{"compound": "TaMo", "space_group": "Pm-3m", "method": "DFT (PBEsol)", "mean linear thermal expansion coefficient at 300 K [10⁻⁶/K]": 5.600, "mean Grüneisen parameter at 300 K": 1.718, "heat capacity at constant pressure at 300 K [J/(mol K)]": 48.28, "entropy at 298.15 K [J/(mol K)]": 64.34}
{"compound": "rock-salt LiCl", "space_group": "Fm-3m", "method": "DFT-LDA", "mean linear thermal expansion coefficient at 300 K [10⁻⁶/K]": 36.08, "mean Grüneisen parameter at 300 K": 1.806, "heat capacity at constant pressure at 300 K [J/(mol K)]": 48.04, "entropy at 298.15 K [J/(mol K)]": 54.52, "expt.": "linear thermal expansion coefficient 46 10⁻⁶/K (literature value), Grüneisen parameter 1.52 (298 K, thermal expansion), heat capacity 48 J/(mol K) (298.15 K, evaluated compilation), standard entropy 59.33 J/(mol K) (298.15 K)"}
{"compound": "Ga4As3N", "space_group": "P-43m", "method": "PET-OMAD-S (machine-learned potential)", "mean linear thermal expansion coefficient at 300 K [10⁻⁶/K]": 5.211, "mean Grüneisen parameter at 300 K": 0.665, "heat capacity at constant pressure at 300 K [J/(mol K)]": 180.48, "entropy at 298.15 K [J/(mol K)]": 240.40}
{"compound": "K3NaMg4Sb4", "space_group": "I4mm", "method": "DFT (PBEsol)", "mean linear thermal expansion coefficient at 300 K [10⁻⁶/K]": 22.41, "mean Grüneisen parameter at 300 K": 1.253, "heat capacity at constant pressure at 300 K [J/(mol K)]": 294.2, "entropy at 298.15 K [J/(mol K)]": 471.8}
{"compound": "ZrTaC2", "space_group": "P4/mmm", "method": "PET-OMAD-S (machine-learned potential)", "mean linear thermal expansion coefficient at 300 K [10⁻⁶/K]": 6.006, "mean Grüneisen parameter at 300 K": 1.798, "heat capacity at constant pressure at 300 K [J/(mol K)]": 74.56, "entropy at 298.15 K [J/(mol K)]": 74.08}
{"compound": "B1 NaF", "method": "DFT (PBEsol)", "mean linear thermal expansion coefficient at 300 K [10⁻⁶/K]": 32.05, "mean Grüneisen parameter at 300 K": 1.566, "heat capacity at constant pressure at 300 K [J/(mol K)]": 47.30, "entropy at 298.15 K [J/(mol K)]": 51.64, "expt.": "linear thermal expansion coefficient 33 10⁻⁶/K (single crystal), Grüneisen parameter 1.51 (298 K), heat capacity 46.8 J/(mol K) (298 K), standard entropy 51.46 J/(mol K) (298.15 K)"}
{"compound": "rock-salt ZrN", "space_group": "Fm-3m", "method": "PET-OMAD-S (machine-learned potential)", "mean linear thermal expansion coefficient at 300 K [10⁻⁶/K]": 6.835, "mean Grüneisen parameter at 300 K": 1.786, "heat capacity at constant pressure at 300 K [J/(mol K)]": 39.50, "entropy at 298.15 K [J/(mol K)]": 37.98, "expt.": "linear thermal expansion coefficient 7.2 10⁻⁶/K (mean), heat capacity 39.6 J/(mol K) (rock salt), standard entropy 9.29 cal/(mol K) (298 K, S298 - S0, without zero-point entropy)"}
{"compound": "TaV3", "space_group": "Fm-3m", "method": "PET-OMAD-S (machine-learned potential)", "mean linear thermal expansion coefficient at 300 K [10⁻⁶/K]": 9.895, "mean Grüneisen parameter at 300 K": 1.766, "heat capacity at constant pressure at 300 K [J/(mol K)]": 96.00, "entropy at 298.15 K [J/(mol K)]": 137.44}
{"compound": "TaMo2B6", "space_group": "R-3m", "method": "DFT (PBEsol)", "mean linear thermal expansion coefficient at 300 K [10⁻⁶/K]": 6.206, "mean Grüneisen parameter at 300 K": 1.832, "heat capacity at constant pressure at 300 K [J/(mol K)]": 152.37, "entropy at 298.15 K [J/(mol K)]": 140.76}
{"compound": "O3-NaCoO2", "space_group": "R-3m", "method": "PET-OMAD-S (machine-learned potential)", "mean linear thermal expansion coefficient at 300 K [10⁻⁶/K]": 7.919, "mean Grüneisen parameter at 300 K": 1.056, "heat capacity at constant pressure at 300 K [J/(mol K)]": 75.76, "entropy at 298.15 K [J/(mol K)]": 62.00, "expt.": "linear thermal expansion coefficient 9.8 10⁻⁶/K (O3-type layered, powder, in the basal plane, 300 K, temperature-dependent synchrotron XRD)"}
{"compound": "CsCl-type LaCd", "space_group": "Pm-3m", "system": "P = 1 GPa", "method": "DFT (PBEsol)", "mean linear thermal expansion coefficient at 300 K [10⁻⁶/K]": 9.245, "mean Grüneisen parameter at 300 K": 1.016, "heat capacity at constant pressure at 300 K [J/(mol K)]": 51.24, "entropy at 298.15 K [J/(mol K)]": 103.68}
{"compound": "InGa3Sb4", "space_group": "P-43m", "method": "PET-OMAD-S (machine-learned potential)", "mean linear thermal expansion coefficient at 300 K [10⁻⁶/K]": 6.224, "mean Grüneisen parameter at 300 K": 0.662, "heat capacity at constant pressure at 300 K [J/(mol K)]": 192.24, "entropy at 298.15 K [J/(mol K)]": 325.20}
{"compound": "MgSc", "space_group": "R-3m", "method": "PET-OMAD-S (machine-learned potential)", "mean linear thermal expansion coefficient at 300 K [10⁻⁶/K]": 16.12, "mean Grüneisen parameter at 300 K": 1.323, "heat capacity at constant pressure at 300 K [J/(mol K)]": 47.70, "entropy at 298.15 K [J/(mol K)]": 64.76}
{"compound": "B1 PbS", "method": "DFT (PBEsol)", "mean linear thermal expansion coefficient at 300 K [10⁻⁶/K]": 19.77, "mean Grüneisen parameter at 300 K": 2.301, "heat capacity at constant pressure at 300 K [J/(mol K)]": 50.32, "entropy at 298.15 K [J/(mol K)]": 89.58, "expt.": "linear thermal expansion coefficient 20.3 10⁻⁶/K (cubic), Grüneisen parameter 1.94 (derived from expansion, compressibility and heat capacity), heat capacity 49.43 J/(mol K) (298 K), standard entropy 91.4 J/(mol K) (galena, 298 K)"}
{"compound": "Ta", "space_group": "Im-3m", "method": "DFT (PBEsol)", "mean linear thermal expansion coefficient at 300 K [10⁻⁶/K]": 6.621, "mean Grüneisen parameter at 300 K": 1.770, "heat capacity at constant pressure at 300 K [J/(mol K)]": 25.42, "entropy at 298.15 K [J/(mol K)]": 41.26, "expt.": "linear thermal expansion coefficient 6.48 10⁻⁶/K (bcc, 293 K), Grüneisen parameter 1.8, heat capacity 25.3 J/(mol K) (293 K), standard entropy 9.9 cal/(mol K) (298 K)"}
{"compound": "SrCa3F8", "space_group": "Pm-3m", "method": "DFT (PBEsol)", "mean linear thermal expansion coefficient at 300 K [10⁻⁶/K]": 18.79, "mean Grüneisen parameter at 300 K": 1.795, "heat capacity at constant pressure at 300 K [J/(mol K)]": 273.6, "entropy at 298.15 K [J/(mol K)]": 291.5}
{"compound": "rocksalt SrSe", "method": "PET-OMAD-S (machine-learned potential)", "mean linear thermal expansion coefficient at 300 K [10⁻⁶/K]": 17.98, "mean Grüneisen parameter at 300 K": 1.665, "heat capacity at constant pressure at 300 K [J/(mol K)]": 49.84, "entropy at 298.15 K [J/(mol K)]": 82.18}
{"compound": "D022 NbAl3", "space_group": "I4/mmm", "method": "DFT (PBEsol)", "mean linear thermal expansion coefficient at 300 K [10⁻⁶/K]": 8.697, "mean Grüneisen parameter at 300 K": 1.505, "heat capacity at constant pressure at 300 K [J/(mol K)]": 88.44, "entropy at 298.15 K [J/(mol K)]": 88.84}
{"compound": "rocksalt BaTe", "space_group": "Fm-3m", "method": "PET-OMAD-S (machine-learned potential)", "mean linear thermal expansion coefficient at 300 K [10⁻⁶/K]": 17.84, "mean Grüneisen parameter at 300 K": 1.657, "heat capacity at constant pressure at 300 K [J/(mol K)]": 50.58, "entropy at 298.15 K [J/(mol K)]": 101.98, "expt.": "standard entropy 99.6 J/(mol K) (298 K)"}
{"compound": "AlSb", "space_group": "F-43m", "method": "PET-OMAD-S (machine-learned potential)", "mean linear thermal expansion coefficient at 300 K [10⁻⁶/K]": 2.599, "mean Grüneisen parameter at 300 K": 0.300, "heat capacity at constant pressure at 300 K [J/(mol K)]": 45.50, "entropy at 298.15 K [J/(mol K)]": 65.10, "expt.": "linear thermal expansion coefficient 4.88 10⁻⁶/K (zincblende), Grüneisen parameter 0.6 (high-temperature value, thermal expansion), heat capacity 48.4 J/(mol K) (zincblende), standard entropy 15.36 cal/(mol K) (298 K)"}
{"compound": "ZnSe", "method": "DFT (PBEsol)", "mean linear thermal expansion coefficient at 300 K [10⁻⁶/K]": 7.315, "mean Grüneisen parameter at 300 K": 0.821, "heat capacity at constant pressure at 300 K [J/(mol K)]": 47.54, "entropy at 298.15 K [J/(mol K)]": 72.32, "expt.": "linear thermal expansion coefficient 7.7 10⁻⁶/K (zincblende, 300 K), Grüneisen parameter 0 (zincblende, low-temperature limit, from thermal expansion), heat capacity 49 J/(mol K) (sphalerite), standard entropy 16.8 cal/(mol K) (298 K)"}
{"compound": "SrCaO2", "space_group": "P4/mmm", "method": "DFT (PBEsol)", "mean linear thermal expansion coefficient at 300 K [10⁻⁶/K]": 14.78, "mean Grüneisen parameter at 300 K": 1.926, "heat capacity at constant pressure at 300 K [J/(mol K)]": 90.20, "entropy at 298.15 K [J/(mol K)]": 100.48}
{"compound": "half-Heusler NbRuSb", "method": "PET-OMAD-S (machine-learned potential)", "mean linear thermal expansion coefficient at 300 K [10⁻⁶/K]": 6.810, "mean Grüneisen parameter at 300 K": 1.674, "heat capacity at constant pressure at 300 K [J/(mol K)]": 71.04, "entropy at 298.15 K [J/(mol K)]": 95.13}
{"compound": "cubic BAs", "method": "PET-OMAD-S (machine-learned potential)", "mean linear thermal expansion coefficient at 300 K [10⁻⁶/K]": 3.939, "mean Grüneisen parameter at 300 K": 0.749, "heat capacity at constant pressure at 300 K [J/(mol K)]": 34.82, "entropy at 298.15 K [J/(mol K)]": 33.00, "expt.": "linear thermal expansion coefficient 3.85 10⁻⁶/K (zinc blende, 298 K, temperature-dependent X-ray diffraction), Grüneisen parameter 0.84 (300 K, from measured expansion), heat capacity 34.98 J/(mol K) (300 K, handbook value), standard entropy 31.5 J/(mol K) (298 K)"}